Simulation summary

PBEsol+D3(BJ)-ATM+SOC predicts that BeGaAlTe4 (beryllium gallium aluminum telluride) (space group I-4) has a volume of 26.9 Å³/atom. r²SCAN gives intermetallic Er2FeCo2 (space group Immm) a volume of 17.3 Å³/atom. r²SCAN+rVV10 predicts that intermetallic BaYGa (space group Cmcm) has a volume of 36.2 Å³/atom. SevenNet-0 (machine-learned potential) predicts that Sc4BSb2 (space group I4/mmm) has a volume of 21.8 Å³/atom. HSE gives Ba2CoAuN (barium cobalt gold nitride) (space group P4/mmm) (P = 1.5 GPa) a volume of 22.8 Å³/atom. HSE gives ScIrTe (scandium iridium telluride) (space group F-43m) a volume of 20.6 Å³/atom. mBEEF predicts that YHfZr2N (space group P4/mmm) has a volume of 19.5 Å³/atom. HSE gives α-cristobalite SiO2 (space group P41212) (+2% biaxial strain in the (110) plane) a volume of 15.8 Å³/atom. Experimentally, unstrained SiO2 (P41212) has a volume of 14.36 Å³/atom (301 K, diffraction). r²SCAN predicts that Cs2RbAgF6 (cesium rubidium silver fluoride) (space group Fm-3m) has a volume of 20.8 Å³/atom. r²SCAN+U predicts that Ba2CuMnAl2F14 (space group C2/c) has a volume of 12.7 Å³/atom. r²SCAN+SOC predicts that intermetallic Ta2NiAl3 (space group R-3m) has a volume of 14.6 Å³/atom. rev-vdW-DF2 predicts that Bi2OS2 (space group P4/nmm) (at 2 GPa) has a volume of 21.3 Å³/atom. GGA-PBEsol predicts that TiSiO4 (space group P21/c) has a volume of 9.0 Å³/atom. r²SCAN+rVV10 predicts that CsMnS2 (cesium manganese sulfide) (space group C2/m) has a volume of 29.3 Å³/atom. r²SCAN+U gives Rb2Tl2V2O7 (rubidium thallium vanadium oxide) (space group P-3m1) a volume of 18.9 Å³/atom. B1WC predicts that BeP (space group C2/m) has a volume of 14.5 Å³/atom. r²SCAN gives BaCuAsS3 (space group Pbam) a volume of 24.8 Å³/atom. PET-MAD-S 1.6 (machine-learned potential) gives Ag2In2Zr2TeSe5 (space group Pm) a volume of 26.4 Å³/atom. r²SCAN predicts that La3ZnAlS7 (lanthanum zinc aluminum sulfide) (space group P63) has a volume of 23.3 Å³/atom. Stillinger-Weber (force field) gives Cd5ZnSeS3Te2 (space group Cm) (-1% biaxial strain in the (010) plane) a volume of 26.9 Å³/atom. r²SCAN gives intermetallic LaRhPdSn (space group P-6m2) a volume of 21.7 Å³/atom. r²SCAN predicts that ErNi10Si2 (erbium nickel silicide) (space group P4/nmm) has a volume of 11.6 Å³/atom. Measurements on ErNi10Si2 (P4/nmm) find a volume of 11.95 Å³/atom (diffraction). HSE06+D3 gives BBr3 (space group P63/m) (P = 3 GPa) a volume of 25.7 Å³/atom. Measurements on BBr3 (P63/m) at ambient pressure find a volume of 30.65 Å³/atom (diffraction). HSE predicts that Sc2IrNi (space group Fm-3m) has a volume of 16.2 Å³/atom. r²SCAN predicts that TmPaN2Se (space group I4mm) has a volume of 18.0 Å³/atom. GGA-PBEsol gives La3Cu (space group Pnma) a volume of 29.3 Å³/atom. r²SCAN+rVV10 predicts that C18H12 (space group C2/c) has a volume of 9.2 Å³/atom. In the lab, it shows a volume of 9.49 Å³/atom (125 K, diffraction). PET-OMat-S (machine-learned potential) gives RhNi3Ag4 (space group R3m) a volume of 14.7 Å³/atom. PET-OMat-S+D3(BJ) (machine-learned potential) predicts that Bi2Se3 (space group C2/m) has a volume of 28.4 Å³/atom. When Bi2Se3 (R-3m) is measured, the volume is 28.38 Å³/atom (diffraction). r²SCAN predicts that Fe5Ge2 (iron germanide) (space group C2/m) has a volume of 12.5 Å³/atom. optB88-vdW predicts that HfTe2 (hafnium telluride) (space group P63mc) (+2% (0001) biaxial strain) has a volume of 33.1 Å³/atom. r²SCAN+U predicts that Ba5AlMo2O11 (space group Pnma) has a volume of 16.2 Å³/atom.